By experiment, one obtains for YbNi4P2 (P42/mnm, 14 atoms per cell, diffraction) a cell volume of 178.4 Å³.

Measurements on CdCu2 (MgNi2 type (C36), P63/mmc, Z = 8) yield a cell volume of 352.6 Å³.